Calculated properties

Ca₂Si₅N₈ [Cc]
functional: HSE
theoretical band gap: 4.67 eV
expt.: band gap 4.96 eV (monoclinic, powder, diffuse reflection spectroscopy)

Sc₂FeC₂ [C2/m]
functional: r²SCAN
modulus of elasticity in shear: 72.8 GPa
Young's modulus E: 182 GPa
Poisson ratio (ν): 0.25
ρ_calc: 4.21 g/cm3
modulus of hydrostatic compression: 121 GPa
universal anisotropy index A^U: 0.71